Computed values

compound, symmetry, case, functional, remark, result, measured
TaNb4Ni4P4, I4/m, -, PBEsol+DMFT at 600 K with a fixed double counting, -, magnetic-ion share of the DMFT DOS at the gap edge where that share is smaller (0 if gapless or if a wide band sets the gap) 0.00 %, -
beta-Ga2O3, C2/m, Si_Ga–Al_Ga complex, HSE, -, total magnetization for charge state q = +1 0 Bohr magnetons, -
CrF5, Pbcm, "(010) surface plane, terminated by a half-occupied layer of F, with F beneath", r2SCAN+U+rVV10, -, "surface relaxation Δz of the outer F atoms (relative to the slab center, outward positive) -0.22 Å", -
Ni(111) on SrSnO3(001) (orthorhombic perovskite structure), -, -, r2SCAN+rVV10, -, interfacial distance 1.29 Å, -
W3Se5S5, P1, -, r2SCAN+rVV10, -, compression modulus 36 GPa, -
Sc2FeRu, P4/mmm, -, WC, -, D(E) averaged from about 0.4 eV below to about 0.4 eV above EF 1.171 states/eV per atom; spin polarisation in the vicinity of the Fermi level -53.88 %; max. atomic spin moment ms 1.283 Bohr magnetons, -
amorphous ZnSnO3, -, -, r2SCAN+rVV10, a learned potential made the glass, 300 K min. thermal conductivity (Cahill-Pohl) 0.99 W/(m·K); glass-limit thermal conductivity from Cahill's formula for T ≫ ΘD 1.1 W/(m·K); longitudinal elastic wave speed 5.29 km s⁻¹; transverse acoustic velocity 2.70 km s⁻¹, -
Hf3Zr3AlSb2, P-62m, -, r²SCAN, -, E_f -0.6 eV per atom, -
LaPdGe3, P2/m, -, r²SCAN, -, unscreened Drude plasma energy 3.72 eV; lowest of the three principal unscreened plasma energies 2.29 eV; lowest plasmon energy 14.08 eV; solar-weighted absorptance of an optically thick sample 45 %; visible light transmittance of a 10 nm film 24 %; energy width ΔE of the hyperbolic window 0.00 eV, -
AgBiOSe, P4/nmm, -, r2SCAN shifted to the HSE06 gap, -, computed excess of the optical onset over the energy gap 0.29 eV; direct absorption onset at α = 10 μm⁻¹ 2.22 eV; α at 589 nm (direct transitions only) 5.1 per μm; theoretical maximum power conversion efficiency of a 0.5 μm thick solar cell from direct absorption 23.6 %, -
BaSr2Ca2Si2N6, C2/c, -, an estimate of Ce³⁺'s light (r2SCAN+U ΔSCF and a learned potential's force constants), -, "predicted Stokes shift ΔS of the Ce³⁺ activator 0.70 eV; est. emission FWHM per band (Ce³⁺ doublet, 300 K) 342 meV", -
MgB4O7, Cmcm, -, r²SCAN, -, E_f -2.7 eV per atom, -
MnTiSiO5, P-1, -, "r2SCAN+U, with HSE06's ε∞", -, static dielectric constant κ 47, -
Ag2CuAsS4, I-4, "point defect V_Ag, 2c site (0, 0.5, 0.25), most favorable growth conditions for this defect", r2SCAN with HSE06 band edges, -, defect formation energy at mid-gap 0.30 eV, -
orthorhombic CuSe2 (101)/cubic RbCl (110) interface, -, -, r2SCAN+rVV10, -, closest atomic contact across the interface 3.35 Å; interface dipole 0.453 eV, -
Sr2PtAl, R3m, -, r2SCAN+rVV10, -, energy width ΔE of the hyperbolic window 0.00 eV; average imaginary part of the interband relative permittivity (800–2500 nm) 19, -
ZrNiRuIn, F-43m, -, r²SCAN, -, saturation magnetic polarisation Js 0.14 T; spin polarization of the density of states at the Fermi level 4 %, -
Pd6AgAu2, C2/m, -, r²SCAN, -, number of 4d electrons per palladium atom in filled states 9.4; centroid of the occupied Pd 4d PDOS (EF = 0) -2.15 eV; number of 4d electrons per silver atom in filled states 9.8; centroid of the occupied Ag 4d PDOS (EF = 0) -4.17 eV; number of 5d electrons per gold atom in filled states 9.7; centroid of the occupied Au 5d PDOS (EF = 0) -3.92 eV, -
ZrSi5N8, F-43m, -, GGA-PBEsol, -, V/N 9 Å³/atom, -
Pt3Sn5Ge, I-4m2, -, r²SCAN, -, D_calc 10.53 g/cm^3; energy relative to the most stable decomposition products 36 meV/atom; cohesive energy (E_coh) 4.53 eV per atom; density of states at the Fermi level 0.29 per eV per atom, -
YWN3, R3c, under 5 GPa, r²SCAN, -, lowest zone-center optical phonon frequency (negative if imaginary) 120.8 cm-1; direction-averaged optical dielectric constant 11.27; long-wavelength index of refraction (isotropic average) 3.357, -
InGaAlSb3, Imm2, -, r2SCAN with spin–orbit coupling, "The undoped crystal's own electrons and holes change the coefficient by 10 μV/K or more up to 10¹⁸ per cm³ at 600 K and up to 10¹⁹ at 900 K, and the second set's often at heavier doping and lower temperature too. Those values, of which some even have their sign reversed, hang on the gap, and on giving electrons and holes the same relaxation time. r2SCAN usually makes a gap too narrow. HSE06 gives these bands a gap of 0.72 eV", undoped conductivity σ along lattice vector c divided by scattering time τ at 300 K 9.1e-05 ×10¹⁸ per Ω m s; undoped conductivity σ along lattice vector c divided by scattering time τ at 600 K 0.021 ×10¹⁸ per Ω m s; undoped conductivity σ along lattice vector c divided by scattering time τ at 900 K 0.20 ×10¹⁸ per Ω m s, -
YF3, P63/m, -, r²SCAN, -, high-frequency dielectric constant 2.37; ionic permittivity 4.88; refractive index n 1.54; birefringence δ 0.051; normal-incidence reflectance below the band gap 0.045; electronic polarisability 4.00 Å³ per formula unit, "YF3 (Pnma): electronic permittivity 2.397 (along b, 295 K, polarized infrared reflectance), refractive index 1.46 (at 2500 nm)"
Sr2PrSbO6, P21/c, -, r²SCAN, -, B/G ratio 2.07; longitudinal acoustic velocity 6.10 km s⁻¹; shear wave velocity 3.30 km s⁻¹; average elastic wave velocity vm 3.69 km s⁻¹; Debye temperature θD 445 K; amorphous limit of the lattice thermal conductivity 1.2 W/(m·K), -
KLaFe(CN)6, P-31c, -, r²SCAN, -, energy separation between the two highest valence bands 0.00 eV, -
Zr6FeAl2, P-62m, -, SOGGA, -, E_f -0.3 eV per atom, -
La5AgIn4, P4/mmm, -, r²SCAN, -, bulk modulus 49.0 GPa, -
Sc5Mg, Cm, -, r²SCAN, -, C11 91.0 GPa; C12 30.9 GPa; C13 33.8 GPa; C22 91.3 GPa; C23 40.6 GPa; C33 84.9 GPa, -
P63/mmc GaS(0001) on Fm-3m KF(100), -, -, r2SCAN+rVV10, -, work of separation W_sep 0.186 J m⁻²; closest atomic contact across the interface 3.35 Å; interface dipole 0.370 eV, -
Zr8Ru2N5, P-3m1, -, r²SCAN, -, V/N 15 Å³/atom, -
ZnSiO3, R3m, -, GGA-PBEsol, -, compression modulus 206 GPa, "ZnSiO3 (ilmenite): bulk modulus 216 GPa (K' assumed 4, static compression XRD)"
chalcopyrite CuBSe2, I-42d, point defect Pb_Se, "the study of a defect (r2SCAN, against HSE06's band edges)", -, "formation energy of the defect with the Fermi level at mid-gap, under growth conditions that favour it 3.91 eV", -